CdSe (cadmium selenide) [P6<sub>3</sub>mc, #186], mobile electrons by r²SCAN + spin-orbit coupling → highest power factor over relaxation time (300 K) 1.2 ×10¹⁰ W/(m K² s), highest power factor over relaxation time (600 K) 3.4 ×10¹⁰ W/(m K² s), highest power factor over relaxation time (900 K) 6.1 ×10¹⁰ W/(m K² s)
CaNiPd<sub>3</sub>O<sub>8</sub> [R-3m, #166], temperature: 300 K by r²SCAN+U → lattice thermal conductivity within one 100 nm grain (a) 14 W/(m K), lattice thermal conductivity within one 100 nm grain (b) 14 W/(m K), lattice thermal conductivity within one 100 nm grain (c) 2.8 W/(m K)
KAgBr<sub>2</sub> [P4/mmm, #123], 1:1 superlattice by PET-OMat-S+D3(BJ) (machine-learned potential) → volume 28.7 Å³/atom
Hf6Rh7Al16 [Fm-3m], (111) surface, ending in 3 Hf over 3 Al by r²SCAN → work function 3.96 eV
NiCu<sub>4</sub> [I4/m, #87], ε<sub>biax</sub> = +1.2% in the (001) plane by HSE06 → density of states within about 0.2 eV of the Fermi level 0.291 states/eV per atom, energy relative to the unstrained cell 1.588 meV/atom, mean in-plane stress, positive in tension 1.817 GPa
La<sub>2</sub>NSeF [C2/m, #12] by GGA-PBEsol (remark: doubtful) → hole mass (harmonic mean over directions) 1.545 m_e
AlGeS<sub>3</sub> [R-3, #148] by optB86b-vdW → barrier to sliding 1.28 meV/Å²
Ba2YAmO6 [Fm-3m] by r²SCAN shifted to the HSE06 gap → refractive index at long wavelengths 2.06, electronic permittivity 4.24, refractive index at 589 nm 2.12, Abbe number 24, onset of direct absorption at 1 per μm 3.43 eV, calculated onset above band gap 0.14 eV
CsRbZnTe [I-4m2, #119] by GGA-PBEsol → mean electronic relative permittivity 6.803, long-wavelength refractive index (mean over directions) 2.608, birefringence (extraordinary less ordinary index) -0.001
NbVCo<sub>2</sub>Ge<sub>2</sub> [Pm, #6] by r²SCAN + spin-orbit coupling → valence spin splitting 0.00 meV, conduction spin splitting 0.00 meV
Na3PbSe [R-3m] by r²SCANh → volume 28.3 Å³/atom
AgMgZnF<sub>6</sub> [C2/c, #15] by r²SCAN (remark: without LO-TO splitting) → highest zone-center phonon frequency 499 cm-1
TiTaRe<sub>2</sub> [Fm-3m, #225] by r²SCAN, with independent particles → film's extinction coefficient k at 365 nm 2.64, film's refractive index n at 365 nm 4.09
NpPu<sub>3</sub>S<sub>4</sub> [Pm-3m, #221] by r²SCAN → volume 22.8 Å³/atom
(20-21)-oriented LuMn<sub>6</sub>AlGe<sub>5</sub> surface [P6mm, #183] by r²SCAN → surface energy 1.47 J/m2
C<sub>14</sub>H<sub>32</sub>Br<sub>6</sub>P<sub>2</sub>Se [P-1, #2] by r²SCAN+rVV10 → bulk over shear modulus 2.34, longitudinal sound speed 3.16 km/s, transverse sound speed 1.65 km/s, mean sound speed 1.84 km/s, Debye temperature 246 K, minimum lattice thermal conductivity 0.72 W/(m K)
rutile RuO<sub>2</sub>(101) grown on scheelite-type SrZnF<sub>4</sub>(101) by r²SCAN+rVV10 (remark: this method failed a lab check: work of separation) → work of separation 0.94 J/m²
CdHg<sub>2</sub>ZnTe<sub>4</sub> [P1, #1], neutral Cd on the Hg site (Cd<sub>Hg</sub>) (site 1 of 2), periodic cell with 32 atoms by M06-SX → calculated widest gap near the Fermi level 1.079 eV, calculated gap between filled and empty levels 1.079 eV
ordered Hg<sub>0.5</sub>Zn<sub>0.5</sub>Te [I-42d, #122], mobile electrons by r²SCAN + spin-orbit coupling (remark: The undoped crystal's own electrons and holes change the coefficient by 10 μV/K or more up to 10¹⁸ per cm³ at 900 K, and the second set's often at heavier doping and lower temperature too. Those values hang on the gap, and on giving electrons and holes the same relaxation time. r2SCAN usually makes a gap too narrow. HSE06 gives these bands a gap of 0.79 eV) → highest power factor over relaxation time (with a coefficient of at least 100 microvolt per K, 900 K) 4.2 ×10¹⁰ W/(m K² s)
YPdPt4Al2 [I4/mmm] by r²SCAN → electrons per atom (filled shells, Y 4d) 2.1, band centre from the Fermi level (filled shells, Y 4d) -3.32 eV, electrons per atom (filled shells, Pd 4d) 9.3, band centre from the Fermi level (filled shells, Pd 4d) -2.99 eV, electrons per atom (filled shells, Pt 5d) 9.0, band centre from the Fermi level (filled shells, Pt 5d) -3.91 eV
TaFeNiAl [F-43m, #216] by r²SCAN → states at Fermi level with spin-orbit coupling 0.21 per eV per atom, cohesive energy with spin-orbit coupling 5.44 eV/atom
orthorhombic AgCNS [Pnnm, #58], ε<sub>biax</sub> = +2% in the (001) plane by TM → calculated band gap 2.31 eV; vs measured: AgCNS (C2/c): band gap = 3.4 eV (powder, nanostructure, diffuse reflectance)
Y6RuTe5 [C2/m] by HSE06 → sizes of the largest moments within atomic spheres (Ru) 0.21 μB
C<sub>14</sub>H<sub>11</sub>NO<sub>4</sub> [C2/c, #15] by r²SCAN+rVV10 → electrons per atom (filled shells, C 2p) 2.6, band centre from the valence band top (filled shells, C 2p) -5.37 eV, electrons per atom (filled shells, H 1s) 0.6, band centre from the valence band top (filled shells, H 1s) -6.60 eV, electrons per atom (filled shells, O 2p) 4.5, band centre from the valence band top (filled shells, O 2p) -4.96 eV
Cs<sub>3</sub>Bi<sub>2</sub>Cl<sub>9</sub> (cesium nonachlorodibismuthate) [P321, #150] by HSE06 → calculated widest gap near the Fermi level 4.020 eV, calculated gap between filled and empty levels 4.020 eV; vs measured: Cs3Bi2Cl9 (Pnma): optical gap = 3.28 eV (spectroscopic ellipsometry)
Sr3Si2As4 [C2/c] by r²SCAN+rVV10 → net magnetic moment 0.00 μB/atom
BaGa(PO4)2 [P-3] by HSE06 → calculated gap of one spin 7.63 eV
CdInSbTe [R3m, #160], Cd on the In site (Cd<sub>In</sub>), in the growth environment that most promotes this defect by r²SCAN+rVV10 with HSE06 band edges → formation energy with Fermi level in mid gap 0.34 eV
(001)-oriented Sc<sub>2</sub>PtCuGa<sub>4</sub> surface [Amm2, #38], top layer Cu, then 2 Ga by r²SCAN → work function 4.47 eV
Sc<sub>4</sub>Sb<sub>2</sub>TeSe [P2/m, #10] by r²SCAN → plasma frequency 3.91 eV, rms Fermi velocity 5.34 ×10⁵ m/s, resistivity times mean free path 18.1 ×10⁻¹⁶ Ω m², lowest plasma frequency 3.80 eV, highest plasma frequency 4.05 eV, resistivity times mean free path along best axis 17.3 ×10⁻¹⁶ Ω m²
Ni5Pt3Al2 [Pm] by r²SCAN → density of states within about 0.4 eV of the Fermi level 1.139 states/eV per atom, highest zone-centre vibration of the computed cell 332.2 cm⁻¹, energy of mixing from Ni4Al and Pt4Al in the I4/m structure -64.85 meV/atom
Hf<sub>3</sub>Rh<sub>2</sub>CuAl<sub>3</sub> [P-62m, #189] by r²SCAN → field gradient Vzz (Cu) 4.24 ×10²¹ V/m², field gradient's asymmetry (Cu) 0.00, quadrupole coupling size (Cu) 22.5 MHz, highest NQR line (Cu) 11.3 MHz, field gradient Vzz (Al) 1.63 ×10²¹ V/m², field gradient's asymmetry (Al) 0.94